[WC] Sc3BC3 in P4/mmm, tetragonal: atomic volume = 12 Å^3/atom
[r²SCAN+rVV10] Zn2SnSb3 (zinc tin antimonide) in Cc, monoclinic: average Bader charge of Zn = 0.27 e, average Bader charge of Sn = 0.34 e, average Bader charge of Sb = -0.29 e
[r²SCAN+rVV10] Sc5Te4 (scandium telluride) in I4/m, tetragonal: density of states at the Fermi energy including spin-orbit interaction = 0.69 per eV per atom
[r²SCAN] CaBaAs2O7 in P-1, triclinic: stiffness matrix element C24 = 0.5 GPa, stiffness matrix element C25 = 7.7 GPa, stiffness matrix element C26 = 3.6 GPa, stiffness matrix element C34 = 9.5 GPa, stiffness matrix element C35 = -11.6 GPa, stiffness matrix element C36 = -1.4 GPa
[r²SCAN+rVV10] CuAuIn2Te4 (copper gold indium telluride) in I-4, tetragonal: vibrational Helmholtz free energy at 50 K = 18 meV per atom, vibrational Helmholtz free energy at 100 K = 10 meV per atom, vibrational Helmholtz free energy at 200 K = -21 meV per atom, vibrational Helmholtz free energy at 298 K = -64 meV per atom, vibrational Helmholtz free energy at 600 K = -239 meV per atom, vibrational Helmholtz free energy at 1000 K = -530 meV per atom
[r²SCAN+U+rVV10 shifted to the HSE06 gap] KCo2ScCl8 (potassium cobalt scandium chloride) in C2/m, monoclinic: long-wavelength refractive index = 1.75, ε_inf = 3.07, real refractive index (589 nm) = 1.79, birefringence Δn at long wavelengths = 0.034, birefringence at 589 nm = 0.038, Abbe number Vd = 29
[OFR2] AlB2-type MgB2 in P6/mmm: atomic volume = 10 Å^3/atom; vs measured: volume 9.68 Å³/atom (diffraction)
[r²SCAN] LaBS3 in Pna21, at 300 K: phonon thermal conductivity = 1.6 W/m-K, isotopically pure κph = 1.6 W/m-K, lattice thermal conductivity κL for 100 nm grains = 1.2 W/m-K, lattice contribution to the thermal diffusivity = 1.0 mm²/s, isochoric volumetric heat capacity = 1.60 MJ/(m³ K), anharmonic linewidth/frequency (heat-capacity-weighted, %) = 2.2
[r²SCAN] Ta2Fe3Pt4 intermetallic in C2/m, monoclinic: ρλ product along the least favorable axis = 21.8 ×10⁻¹⁶ Ω m², current spin polarization = 1 %
[r²SCAN] Ba4ZrN4 (barium zirconium nitride) in P-1, triclinic: energy above the hull (EAH) = 20 meV per atom, cohesive energy (E_coh) = 4.68 eV atom⁻¹, ρ_calc = 5.69 g cm⁻³
[r²SCAN] W2MnB2 (tungsten manganese boride) in P4/mbm, tetragonal: E_form = -0.4 eV atom⁻¹
[r²SCAN+rVV10] RbH2SeI in Pmma, orthorhombic: rubidium 4p occupation number per atom = 6.0, occupied Rb 4p band center relative to the valence band maximum = -9.91 eV, hydrogen 1s occupation number per atom = 0.7, occupied H 1s band center relative to the valence band maximum = -4.62 eV, selenium 4p occupation number per atom = 4.4, iodine 5p occupation number per atom = 5.7